Compound  Symmetry  Case  Theory  Remark  Result  expt.
GeTeSe  P2₁/m  (201̄)-oriented surface  r2SCAN+rVV10  -  surface energy γ 0.29 J/m2  -
cubic Y₂O₃  -  Ca on the Y site next to Al on the Y site  PBE0  the host may rearrange around Al_Y–Ca_Y(+1)  (0/+) charge transition level above the VBM 1.32 eV  -
ordered Hf₀.₅Ti₀.₅Mn  P4/mmm  -  DFT (r2SCAN)  -  magnetic moment per atom 0.89 μ_B/atom  -
LiAlO2  P3m1  -  B1WC  -  calculated smallest valence-to-conduction band gap at the same k-point 7.304 eV  -
ordered MoS₀.₅SeTe₀.₅  Cm  sheet, 4 layers  PET-OMAD-S+D3(BJ) (machine-learned potential)  -  cleaving energy 0.90 J/m2  -
post-perovskite MgGeO₃  Cmcm  -  hybrid DFT (HSE06)  -  calculated minimum direct band gap 4.75 eV  MgGeO3 (Pbca): optical gap 5.68 eV (polycrystal, 295 K, diffuse reflectance)
NbTaHfC₂  Imm2  -1% biaxial strain in the (001) plane  MACE-MPA-0 (machine-learned potential)  -  cell volume per atom 13.6 Å^3/atom  -
RuHfTe  F4̄3m  at 300 K  DFT (r2SCAN)  -  lattice thermal conductivity κL 17 W/mK; lattice contribution to thermal conductivity in the isotopically pure limit 18 W/mK; lattice thermal conductivity at a grain size of 100 nm 10 W/mK; lattice thermal diffusivity αL 8.9 mm²/s; isochoric heat capacity per unit volume 1.93 MJ/(m³ K); anharmonic linewidth/frequency (heat-capacity-weighted, %) 0.45  -
Sc₆TeSe₂S₃  C2/m  -  DFT (r2SCAN)  -  hyperbolic bandwidth 0.75 eV; average interband ε₂ between 800 and 2500 nm 19  -
α-As₂Te₃  -  Hf on the As site, site 4i at 0.29 0 0.86  r2SCAN+rVV10 with HSE06 band edges  -  (0/+) charge transition level above the VBM 0.76 eV; (0/+) charge transition level below the CBM 0.00 eV  -
ordered Zr₀.₅Ti₀.₅Se₂  P2/m  -  DFT (LDA)  -  N(E) within ~0.4 eV of EF 0.296 states/eV per atom  -
LT-PtTiGe  -  temperature: 900, carriers: holes, doping: 19  DFT (r2SCAN)  -  P-wave modulus (AMSET input) 257 GPa  -
NbPS  Immm  -  DFT (r2SCAN)  -  C_abs/V of a small sphere in water (400–700 nm) 8.7 μm²/μm³; C_abs/V of a small sphere in water (700–1350 nm) 4.3 μm²/μm³  -
TiV2O4  P-3m1  -  r2SCAN+U  -  ρ_calc 4.35 g/cc; E_hull (compound itself excluded from the hull) 111 meV per atom  -
Ru2InGa4Al  Pnnm  temperature: 600, bands: hse06, carriers: holes, doping: 19  phonons at Γ and the response to a field (r2SCAN)  -  low-frequency dielectric constant used as input to AMSET 84.0; effective polar-optical-phonon (POP) energy 19 meV  -
ordered Hg₀.₅Zn₀.₅Se  Pmn2₁  -  r2SCAN + SOC  The undoped crystal's own electrons and holes change the coefficient by 10 μV/K or more up to 10¹⁹ per cm³ at 600 K and up to 10¹⁹ at 900 K, and the second set's often at heavier doping and lower temperature too. Those values, of which some even have their sign reversed, hang on the gap, and on giving electrons and holes the same relaxation time. r2SCAN usually makes a gap too narrow  intrinsic electrical conductivity divided by the relaxation time at 600 K 0.15 ×10¹⁸ per Ω m s; intrinsic electrical conductivity divided by the relaxation time at 900 K 0.67 ×10¹⁸ per Ω m s  -
RbH₂I  Pmmn  -  r2SCAN+rVV10  -  hull distance 28 meV per atom; E_coh 2.57 eV per atom; ρ_calc 3.31 g/cc; formation enthalpy with spin-orbit coupling -0.822 eV per atom  -
Rh₂Th  P6₃/mmc  -  DFT (r2SCAN)  -  average on-site force constant of Th 136 N/m; average on-site force constant of Rh 72 N/m  -
YAsS  Pnma  -  DFT (r2SCAN)  -  calculated minimum direct band gap 0.94 eV  -
ZnCN₂  I4̄2d  Er on the Zn site, in equilibrium with the phases into which the crystal would decompose  r2SCAN with HSE06 band edges  -  defect formation energy E^f for a mid-gap Fermi level 1.38 eV  -
Sn₃Pd₂  P3̄m1  on the lattice of Pd2Ga3  hybrid DFT (HSE06)  -  frequency of the lowest Γ-point optical mode (negative values denote imaginary frequencies) 107.1 cm-1  -
InYBa₃Sb₄  Pnnm  -  hybrid DFT (HSE06)  -  magnetic moment per atom 0.00 μ_B/atom  -
Ag₂ScO₄  I4₁/a  on the lattice of ScCu2O4  v2-sregTM  doubtful: a missing or small moment may come from starting with too little spin, or none  N(E) within ~0.4 eV of EF 0.455 states/eV per atom  -
Mn2GeS4  Pnma  at 300 K  DFT (r2SCAN)  -  lattice thermal conductivity (κl) along [100] 1.6 W/mK; lattice thermal conductivity along [010] 2.4 W/mK; lattice thermal conductivity κl in the c direction 3.2 W/mK  -